Simulation summary

According to r2SCAN with HSE06 band edges, Cr on Ca's site in Ba3Ca2Si2N6 (C2/c) (remark: further charges may be stable) has a transition level below conduction band (+3/+2) of 2.26 eV, a transition level above valence band (+2/+1) of 1.14 eV, a transition level below conduction band (+2/+1) of 1.49 eV, a transition level above valence band (+1/0) of 1.50 eV and a transition level below conduction band (+1/0) of 1.13 eV.
At the r2SCAN+rVV10 level, Rb4PaPu3S8 (No. 166) shows a nearest neighbours (Pa–S) of 2.77 Å, a nearest neighbours (Pu–S) of 2.83 Å and a nearest neighbours (Rb–S) of 3.31 Å.
According to r2SCAN+U, CeYbAl2O6 (Imm2) has a states at the Fermi level per eV per atom of its element (Ce 5d) of 0.011, a states at the Fermi level per eV per atom of its element (Ce 4f) of 4.51, a states at the Fermi level per eV per atom of its element (Yb 5d) of 0.025, a states at the Fermi level per eV per atom of its element (Yb 4f) of 4.45, a states at the Fermi level per eV per atom of its element (Al 3p) of 0.003 and a states at the Fermi level per eV per atom of its element (O 2p) of 0.045.
According to PBEsol+D3, InAlPBi (No. 156) (remark: without LO-TO splitting) has a top optical phonon of 410 cm-1.
According to HSE06 + spin-orbit coupling, GaAl2Sb3 (No. 9) has a undoped conductivity over relaxation time (900 K) of 0.0030 ×10¹⁸ per Ω m s.
According to r2SCAN, BaFeN2 (No. 64) has a mean on site force constant (Ba) of 80 N/m, a mean on site force constant (Fe) of 372 N/m and a mean on site force constant (N) of 188 N/m.
At the r2SCAN level, Mn5Fe (No. 12) shows a bulk modulus of 90 GPa.
According to r2SCAN + spin-orbit coupling, conduction electrons in Cs2CeCl6 (No. 164) (remark: The undoped crystal's own electrons and holes change the coefficient by 10 μV/K or more up to 10¹⁹ per cm³ at 900 K, and the second set's often at heavier doping and lower temperature too. Those values, of which some even have their sign reversed, hang on the gap, and on giving electrons and holes the same relaxation time. r2SCAN usually makes a gap too narrow. HSE06 gives these bands a gap of 3.09 eV; The electrons are so heavy that they may hop rather than move in bands, which the calculation assumes) has a Seebeck coefficient at 300 K (doping 1e+18 per cm³) of -774 μV/K.
At the r2SCAN+rVV10 level, B2 NiAl shows an isotropic shear modulus of 86.7 GPa, an isotropic Young's modulus of 224 GPa, an isotropic Poisson's ratio of 0.293, an elastic constant C11 of 238 GPa, an elastic constant C12 of 152 GPa and an elastic constant C13 of 152 GPa. Measurements on it find a shear modulus of 71.5 GPa (B2, 298 K), a Young's modulus of 190 GPa, a Poisson's ratio of 0.307, a C11 of 212 GPa (B2, single crystal, 298 K) and a C12 of 143.2 GPa (single crystal).
At the r2SCAN level, Sn-119 Moessbauer spectrometry of NiCuSn2 (No. 51) shows a mean isomer shift against CaSnO3 or SnO2 of 2.22 mm/s.
According to HSEsol, CrB-type NbB has a lowest optical phonon at the zone centre (negative if imaginary) of 229.0 cm⁻¹.
According to r2SCAN+U, K3Cu2MnCl9 (No. 164) has a magnetisation of 0.10 T and a spin polarisation at Fermi level of 100 %.
At the HSE06 + spin-orbit coupling level, SiAs4Se8 (No. 216) shows a undoped Seebeck coefficient (600 K) of -347 μV/K and a undoped Seebeck coefficient (900 K) of -237 μV/K.
According to r2SCAN, AgZn2IrO4 (P-3m1) has a net moment of 0.00 μB/atom.
At the r2SCAN level, La4Ir (No. 141) (remark: metallic, and in good metals electrons carry most of the heat) shows a bulk over shear modulus of 2.21, a longitudinal sound speed of 2.85 km/s, a transverse sound speed of 1.52 km/s, a mean sound speed of 1.69 km/s, a Debye temperature of 154 K and a minimum lattice thermal conductivity of 0.30 W/(m K).
At the r2SCAN level, TiMnCo (No. 74) shows a bulk modulus of 129 GPa.
At the r2SCAN+U+rVV10 level, WOCl3 (No. 136) shows a mean Bader basin volume (W) of 11.1 Å³, a mean Bader basin volume (O) of 13.4 Å³ and a mean Bader basin volume (Cl) of 28.7 Å³.
According to r2SCAN+rVV10, the RbNdSe2(0001)/Al2TiO5(011) interface has a work of separation of 0.212 J/m², a shortest distance across of 3.00 Å and an interface dipole of -1.70 eV.
According to r2SCAN, Mn2Fe5Al (No. 139) has a colour CIELAB (L*) of 84, a colour CIELAB (a*) of -1, a colour CIELAB (b*) of 7 and a colour CIELAB (C*) of 7.
At the r2SCAN level, Sc2FePtC (No. 123) shows a mean interband ε2 from 800 to 2500 nm of 25.
At the r2SCAN level, Sc5NiZn4 (No. 123) shows a bulk modulus of 88 GPa.
According to r2SCAN with HSE06 band edges, H in an interstitial position in B3 BeSe (Δμ at the growth limit of lowest defect ΔH_f) has a formation energy with Fermi level at valence band top (charge +1) of 1.12 eV and a formation energy with Fermi level at valence band top (charge -1) of 4.46 eV.
At the r2SCAN+rVV10 level, CsRuSe2 (No. 15) shows a calculated least direct gap of 0.43 eV.
According to r2SCAN with HSE06 band edges, N on the O site in Sr3WO6 (No. 148) (18f position, fractional coordinates 0.03, 0.17, 0.9, synthesis conditions most favouring the defect) (remark: further charges may be stable) has a formation energy with Fermi level in mid gap of 1.92 eV.
According to PBEsol, SrBO3 (No. 1) has a lowest optical phonon at the zone centre (negative if imaginary) of 68.90 cm⁻¹, a mean electronic relative permittivity of 2.869 and a long-wavelength refractive index (mean over directions) of 1.694.
At the DD-RSH-CAM level, a W interstitial in Zn2WO4 (No. 15) shows a transition level above valence band (+3/+2) of 0.34 eV and a transition level below conduction band (+3/+2) of 1.78 eV.
At the r2SCAN level, RuAl4 (No. 8) shows a reflectance (450 nm) of 51 %, a reflectance (550 nm) of 50 %, a reflectance (633 nm) of 48 % and a reflectance (650 nm) of 47 %.
According to r2SCAN+U, CaY2MoO6 (P1) has a mean Bader charge (Ca) of 1.57 e, a mean Bader charge (Y) of 2.22 e, a mean Bader charge (Mo) of 2.31 e and a mean Bader charge (O) of -1.39 e.
According to r2SCAN, CaP2O6 (P21/c) has a distance to the next valence band of 0.00 eV.
According to r2SCAN, Lu(SeO3)F (No. 11) (remark: elastically unstable) has an elastic constant (C11) of 182 GPa, an elastic constant (C12) of 15.0 GPa, an elastic constant (C13) of 28.1 GPa, an elastic constant (C22) of 195 GPa, an elastic constant (C23) of 39.2 GPa and an elastic constant (C33) of 159 GPa.
According to r2SCAN, PtPdCuGa (No. 99) has a density of states within about 0.2 eV of the Fermi level of 0.264 states/eV per atom, a mean Fermi velocity of 8.898 10⁵ m/s, a shear modulus (Hill average) of 54.32 GPa, a Young's modulus (Hill average) of 148.5 GPa, an elastic constant C11 of 261.6 GPa and an elastic constant C12 of 133.7 GPa.
At the r2SCAN+D3(BJ)-ATM level, C2H6Te6 (No. 14) shows a density of states within about 0.4 eV of the Fermi level of 0.210 states/eV per atom.